Calculated properties

Calculations on zinc-blende BeTe (+1% uniaxial strain along [111]) with DFT-PBEsol yield a mean atomic volume of 22.2 Å³/atom.
Calculations on MgCNi₃ (No. 221) with PET-OMat-S (machine-learned potential) yield a mean atomic volume of 11.1 Å³/atom.
Calculations on SrAl₄O₇ (No. 15) (gap: G0W0) with the Bethe-Salpeter equation (on r2SCAN's bands, from G0W0's gap) yield a calculated energy of the lowest optically active exciton (with Eg from G0W0) of 6.25 eV.
With r2SCAN+rVV10 with independent particles and HSE06's gap, at long wavelengths, we obtain for Cs₂Sn₂S₅ (No. 215) a long-wavelength birefringence in the independent-particle approximation of 0.000 and an index of refraction n(λ → ∞) at the independent-particle level of 1.95.
With r2SCAN+rVV10, we obtain for α-GeSe (No. 62) (remark: without LO-TO splitting) a highest optical phonon frequency at Γ of 232 cm-1. Measurements on GeSe (gamma, hexagonal layered, P63mc) find a highest zone-centre phonon of 269 cm⁻¹ (Raman spectroscopy).
With DFT-r2SCAN, we obtain for KCrS2 (Fd-3m) a ρ of 3.20 g/cm³, an energy relative to competing phases of 103 meV per atom and a cohesion energy of 3.72 eV atom⁻¹.
Calculations on VNbCN (No. 25) with DFT-PBEsol yield a bulk modulus of 314 GPa.
With DFT-PBE, we obtain for BaFe2OS2 (Pmmn) a magnetic moment of 0.00 Bohr magnetons per atom.
With DFT-r2SCAN, we obtain for β-CdC₂O₄ a ρ of 4.03 g/cm³, an energy relative to competing phases of 86 meV per atom and a cohesion energy of 5.23 eV atom⁻¹.
With r2SCAN+rVV10, we obtain for NaAu₃S₂ (No. 66) a ρ of 7.60 g/cm³ and a cohesion energy of 3.46 eV atom⁻¹.
With MACE-MPA-0 (machine-learned potential), we obtain for Ag₂In (No. 166) a mean atomic volume of 20.2 Å³/atom.
With DFT-PBE, we obtain for TiTaAl₂ (No. 123) a lowest optical-branch frequency at the BZ center (negative for an imaginary mode) of 129.5 cm-1.